Simulation summary

1. ZrS3 in P2_1/m: r2SCAN+rVV10 (remark: without LO-TO splitting) highest zone-center phonon 538 cm-1 [experimental value: highest zone-centre phonon = 525 cm⁻¹ (Raman)]